DFT results

Y₄FeGa₆Ge₆ (Im-3m) by r2SCAN → cell volume per atom 18.7 Å³/atom
rubidium hexafluororuthenate(V) (R-3m) by PBEsol+DMFT → largest paramagnetic-state d-shell local moment at long times 2.597 μB, largest unscreened (instantaneous) d-shell local moment 2.829 μB
MnFe₂AuN (P4/mmm) by r2SCAN → DOS at EF with SOC 0.39 per eV per atom
Sr₂Ir₂Si₂B (C2/m) by r2SCAN → ε″ (interband, 0.5 eV) 18, ε″ (interband, 0.75 eV) 17, ε″ (interband, 1 eV) 15, ε″ (interband, 1.25 eV) 14, ε″ (interband, 1.5 eV) 13, ε″ (interband, 2 eV) 10
LaPt₃S₄ (Pm-3n) by HSE06 → calculated VBM–CBM gap 0.00 eV
Ni2PtSn (Fm-3m) by r2SCAN → ε″ (interband, 0.5 eV) 38, ε″ (interband, 0.75 eV) 21, ε″ (interband, 1 eV) 19, ε″ (interband, 1.25 eV) 16, ε″ (interband, 1.5 eV) 17, ε″ (interband, 2 eV) 14
K3B6O10Br (R3m), F on O's site, site 9b at 0.22 0.78 0.49, in the growth that favours it most by r²SCAN with HSE06 band edges → charge-state +1 formation energy (EF at the VB maximum) -2.32 eV, charge-state 0 formation energy (EF at the VB maximum) 2.92 eV, charge-state -1 formation energy (EF at the VB maximum) 6.61 eV
S dissolved in Ru by r2SCAN → SFE change per unit solute content -48.655 mJ/m² per at.%, SF energy of the undoped metal 702.062 mJ/m², excess volume per solute atom 1.286 Å^3
LaY6Sc (P4/mmm) by r2SCAN → average Bader charge of La -0.19 e, average Bader charge of Y 0.21 e, average Bader charge of Sc -0.78 e
GeIrTe (P2₁) by r2SCAN → Te 5s orbital occupancy per atom 1.8, mean energy of the filled tellurium 5s states measured from the valence band edge -12.00 eV, Te 5p orbital occupancy per atom 4.0, mean energy of the filled tellurium 5p states measured from the valence band edge -3.92 eV
rhombohedral RbLuSe₂ (0001)/tetragonal AgInS₂ (101) by r²SCAN+rVV10 → interfacial work of separation 0.389 J m-2, shortest film–substrate distance 3.36 Å, interface dipole -3.58 eV
(Sc₀.₈₉₆Lu₀.₁₀₄)₂O₃ (Ia-3), disordered solid solution by HSE06 → calculated band gap with SOC 5.51 eV
cubic titanium hydride by r²SCAN+rVV10 → cell volume per atom 7.1 Å³/atom; vs measured: volume = 7.42 Å³/atom (diffraction)
CaBe2Ge2-type UCo₂P₂ by MACE-MPA-0 (machine-learned potential) → cell volume per atom 13.7 Å³/atom
Ca3P2 (C2/m) by r²SCAN and r²SCAN+rVV10 → optical dielectric constant 6.33, ionic contribution to the dielectric constant 9.31, refractive index n 2.52, double refraction 0.075, sub-bandgap reflectance 0.186, electronic polarizability αe 20.5 Å³ per formula unit
CuPt-ordered Ga2PAs (R3m), at 1 GPa by PBEsol (remark: without LO-TO splitting) → top zone-centre optical mode 356 cm-1
stannite Cu2HgGeS4 (I-42m), Ge vacancy by r²SCAN with HSE06 band edges (remark: further charges may be stable) → no. of unpaired e⁻ (charge +2) 0.00, no. of unpaired e⁻ (charge 0) 0.00, no. of unpaired e⁻ (charge -2) 2
cubic BP (110)/trigonal Hf₂N₂S (0001) junction by r²SCAN+rVV10 with HSE06 band edges → valence band step from Hf₂N₂S to BP 0.91 eV, conduction band step from Hf₂N₂S to BP 1.11 eV
Ag₂InGaTe₂Se₂ (C2) by r²SCAN+rVV10 → electron density-of-states effective mass 0.082 m_0, 300 K effective density of conduction-band states NC 5.9e+17 cm^-3, energy of the next conduction band above the lowest one 1.82 eV, mh* 0.67 m_0, valence band DOS mass 1.1 m_0, effective density of states in the valence band at room temperature 3.1e+19 cm^-3
CsLi₂(NH₂)₃ (Cmcm), conduction electrons by r²SCAN+SOC → peak τ-scaled power factor σS²/τ at room temperature 2.9 ×10¹⁰ W/(m K² s), peak τ-scaled power factor σS²/τ at 600 K 7.9 ×10¹⁰ W/(m K² s), peak τ-scaled power factor σS²/τ at 900 K 14 ×10¹⁰ W/(m K² s)
Au₂HgSiS₃Se (Cm) by PBEsol (remark: doubtful: it relaxed to a cell whose proportions differ from the given one's by over 8%) → calculated VBM–CBM gap 0.24 eV
SrSi₀.₁₂₅Ge₀.₈₇₅O₃ (C2/c), disordered solid solution by HSE06 → calculated VBM–CBM gap 5.35 eV
SrTiSi2O7 (C2) by HSE06 → calculated VBM–CBM gap 4.67 eV
Y₆ScGaN₈ (P2/m), -1.5% biaxial strain in the (001) plane by PBEsol → cell volume per atom 13.0 Å³/atom
LuY₃O₆ (C2) by r2SCAN → powder SHG coefficient 0.14 pm/V, maximum second-order NLO coefficient d for co-polarized fundamental and SH waves 0.20 pm/V, Miller's ratio 0.006 pm/V
V₁₀Si₆B (P-31m) by r2SCAN → absorption cross section per unit volume of a small sphere in water from 400 to 700 nm 14 μm²/μm³, absorption cross section per unit volume of a small sphere in water from 700 to 1350 nm 5.0 μm²/μm³
CuBeGaSe3 (Cm), Be vacancy, in the growth that favours it most by r²SCAN with HSE06 band edges (remark: further charges may be stable) → E_form (EF at midgap) -0.39 eV
KAgSn₃ (I4mm), (100) slab by r²SCAN+rVV10 → surface energy per unit area 0.54 J m-2
LaCu₂SbAs (P4/nmm) by r2SCAN → optical dielectric constant (real part, 633 nm) 7.3, imaginary part of the dielectric function at 633 nm 21
NbSb₆O₁₂ (R-3) by r2SCAN → cell volume per atom 15.8 Å³/atom
Li₂PbVCl₆ (R3) by HSE06 → max. abs. magnetic moment per V atom (within atomic spheres) 2.51 μB
MgRh₂AgB (P4/mmm) by PBEsol+DMFT → calculated VBM–CBM gap 0.00 eV